Computed values

When SnGe4C [I-4m2] (at 3 GPa) is calculated with DFT-r2SCAN, the cell volume per atom is 19.9 Å³/atom. We ran DFT-r2SCAN on Nb5B2P [I4/mcm] and found that its cell volume per atom is 13.9 Å³/atom. When KCuMnCl5 [C2/c] is calculated with r2SCAN+U+rVV10, the cell volume per atom is 24.6 Å³/atom. We ran DFT-r2SCAN on Y15Si9C [P6_3mc] and found that its cell volume per atom is 23.9 Å³/atom. When CsK2In3Cl6 [C2/m] is calculated with r2SCAN+rVV10, the cell volume per atom is 32.4 Å³/atom. When tetragonal InTe [I4/mcm] is calculated with r2SCAN+rVV10, the cell volume per atom is 32.0 Å³/atom. In the lab, InTe (Fm-3m) shows a volume of 29.22 Å³/atom (diffraction). We ran r2SCAN+rVV10 on BaGe2F6 [Immm] and found that its cell volume per atom is 16.3 Å³/atom. We ran r2SCAN+rVV10 on Ru3As2 [P6_3/mmc] and found that its cell volume per atom is 14.5 Å³/atom. When RbAc2CoO5 [P4/mbm] is calculated with r2SCAN+U, the cell volume per atom is 16.6 Å³/atom. We ran DFT-PBEsol on Hf3Ga2 [P4/mbm] (+1% biaxial strain in the (001) plane) and found that its cell volume per atom is 18.7 Å³/atom. When Sr3Zn2 [R-3c] is calculated with DFT-r2SCAN, the cell volume per atom is 37.8 Å³/atom. We ran r2SCAN+rVV10 on LaHBr2 [P6_3/mmc] and found that its cell volume per atom is 25.4 Å³/atom. We ran MACE-MPA-0 (machine-learned potential) on CrPd5Te [P4/mmm] and found that its cell volume per atom is 17.1 Å³/atom. When YZrN2 [P4/mmm] is calculated with DFT (LDA), the cell volume per atom is 12.5 Å³/atom. When Ni6RuPt [P4/mmm] is calculated with DFT-r2SCAN, the cell volume per atom is 11.8 Å³/atom. When Pb4HgBr8 [C2/m] is calculated with r2SCAN+rVV10, the cell volume per atom is 36.6 Å³/atom. When Ti4GaSn [P-6m2] (-1.5% biaxial strain in the (11-20) plane) is calculated with PET-OMAD-S (machine-learned potential), the cell volume per atom is 16.4 Å³/atom. We ran DFT-r2SCAN on BaPd12Ge6 [R-3m] and found that its cell volume per atom is 17.4 Å³/atom. When ludwigite-type Ni5SnO4(BO3)2 [Pnma] is calculated with r2SCAN+U, the cell volume per atom is 9.7 Å³/atom. Measurements on it find a volume of 9.66 Å³/atom (diffraction). When Hg6S2Te3Se [P1] is calculated with DFT-HSE06, the cell volume per atom is 31.1 Å³/atom. When KNdSiSe4 [P2_1] is calculated with r2SCAN+rVV10, the cell volume per atom is 28.2 Å³/atom.